Within HSE06, chromium substituting for arsenic in As2 Ba1 O6 [C2/c] (site multiplicity 4, Wyckoff letter e, coordinates 0 0.69 0.25) is found to have a trap level E_t − E_v (+/0) of 1.20 eV, a trap depth E_c − E_t (+/0) of 3.80 eV, a trap level E_t − E_v (0/-) of 2.92 eV, a trap depth E_c − E_t (0/-) of 2.08 eV, a trap level E_t − E_v (-/2-) of 3.46 eV and a trap depth E_c − E_t (-/2-) of 1.54 eV.
193Ir Mössbauer spectroscopy of Ca2 Ga4 Ir3 Pt1 [P-4m2] was studied in r2SCAN, where its average Mössbauer isomer shift (IS) referenced to iridium metal equals 0.64 mm/s.
Within r²SCAN+U, Mn2Pd3O8 [C2/m] is found to have a m* of holes at 5° from the normal to (100) of 2.2 m0, a hole effective mass along b of 9.1 m0 and a hole mass 5° off the c-axis of 15 m0.
RbMgFe2Br8 [P1] was studied in r²SCAN+U+rVV10, where its absolute value of eQV_zz/h at the magnesium nucleus equals 1.29 MHz and its highest-frequency Mg NQR line equals 0.372 MHz.
Mn in dilute solid solution in L12 TiPt₃ was studied in r2SCAN (remark: it replaces Ti), where its enthalpy of solution at saturation equals -0.44 eV, its relaxation volume ΔV_rel equals -0.5 Å³ per solute atom and its impurity magnetic moment equals 4.3 μB.
Br1 I1 K2 [Pmmn] was studied in r²SCAN+rVV10, where its E_hull equals 8 meV/atom, its crystal binding energy relative to isolated atoms equals 3.02 eV per atom, its D_calc equals 3.04 g/cm^3 and its E_form (SOC) equals -1.820 eV per atom.
Within r²SCAN+rVV10, Cs2 I6 Na1 Sm1 [Fm-3m] is found to have a Cs 5p orbital occupancy per atom of 6.0, a barycentre of the filled part of the Cs 5p band referenced to the valence band edge E_v of -7.51 eV, a Sm 5d orbital occupancy per atom of 1.9, an I 5p orbital occupancy per atom of 5.5 and a barycentre of the filled part of the I 5p band referenced to the valence band edge E_v of -1.17 eV.
Within HSE06, Ag4Cu8AuP3S16 [P1] is found to have a calculated bandgap of 0.2 eV.
La2 Rh4 Sc1 Sn3 [P-4m2] was studied in r2SCAN, where its ΔE_f equals -0.9 eV per atom.
Hf4 Sc3 Zr2 [P-1] was studied in r2SCAN, where its density of states at the Fermi level with spin-orbit coupling equals 0.81 per eV per atom and its atomization energy per atom with SOC equals 5.22 eV per atom.
O3 Sc2 [R-3c] (non-spin-polarized) was studied in r²SCAN+U, where its volume equals 12 Å³ per atom. Experiment gives O3 Sc2 (Ia-3) a volume of 11.92 Å³/atom (diffraction).
the CsCl-type CsBr (110) surface was studied in r2SCAN, where its surface ionization energy equals 5.5 eV. In experiments on CsBr (Pm-3m), the surface ionisation energy is 7.29 eV (photoelectric threshold).
a-Be₀.₅Hf₀.₅O₀.₉₁N₀.₃₉ on top of single-layer MoS₂ was studied in r2SCAN (remark: a learned potential made the glass; this method failed its lab check), where its density of the insulating layer equals 7.289 g/cm^3 and its ε_inf (insulator) equals 4.401.
Within r2SCAN, the S2 Sc3 Si1 (011) surface [Immm] (terminated by Sc over Si) is found to have a vacuum work function of 3.1 eV.
Within r2SCAN, Cr1 Cu4 Pd5 [P4/mmm] is found to have a V_zz(Cr) of 0.97 ×10²¹ V/m², an electric field gradient asymmetry η at the chromium nucleus of 0.00, an absolute value of eQV_zz/h at the chromium nucleus of 3.53 MHz and a highest-frequency Cr NQR line of 1.77 MHz.
Within r2SCAN, In1 O9 Ta3 [P2₁/m] is found to have a r2SCAN band gap without spin-orbit coupling of 3.49 eV.
Ti2CrCoPt2Al2 [P-4m2] was studied in PBEsol+DMFT, where its largest long-lived d-shell local moment in the paramagnetic state equals 0.740 μB and its maximum equal-time d-shell moment equals 1.871 μB.
Fm-3m NaI(100) on P63/m PrBr3(11-20) was studied in r²SCAN+rVV10, where its interfacial work of separation equals 0.127 J/m^2, its shortest nearest-neighbour distance across the interface equals 3.25 Å and its interfacial dipole shift equals 0.151 eV.
Within r²SCAN+rVV10, 1T-HfS₂ (600 K) is found to have a κ-weighted median phonon group velocity for transport along the least conductive direction of 1.5 km/s and a median relaxation time of heat-carrying phonons along the lowest-κ direction of 37 ps.
Within r²SCAN+U, NiCoAsO6 [P-31c] is found to have a partial DOS of Ni 3d states at E_F per eV and Ni atom of 0.29, a partial DOS of Co 3d states at E_F per eV and Co atom of 0.46, a partial DOS of As 4s states at E_F per eV and As atom of 0.002, a partial DOS of As 4p states at E_F per eV and As atom of 0.007 and a partial DOS of O 2p states at E_F per eV and O atom of 0.44.
Mn3Al2Si3O12 [Ia-3d] was studied in MS2 (remark: in its own antiferromagnetic order), where its net magnetization equals 0.0 μ_B/atom.
Within r2SCAN, Cu1 Si1 Th1 [P-6m2] is found to have a density of states at the Fermi level with spin-orbit coupling of 0.65 per eV per atom.
Within HSE06, the complex formed by interstitial hydrogen and an oxygen-site vacancy in Mg1 O1 (remark: the atom fills the vacancy) is found to have a binding energy (E_F at midgap, positive = bound) of 3.48 eV, a binding energy (E_F at the CBM, positive = bound) of 0.60 eV and a binding energy (neutral defects, positive = bound) of 2.97 eV.
Within r²SCAN+rVV10, C₃₀H₂₂Br₈Cd₂N₄O₁₂ [P-1] is found to have a pressure derivative of the band gap of -36.2 meV/GPa, a calculated hydrostatic deformation potential of the gap (dE_g/dlnV) of 0.62 eV, a calculated direct-gap volume deformation potential a_V of 0.81 eV and a K of 17.0 GPa.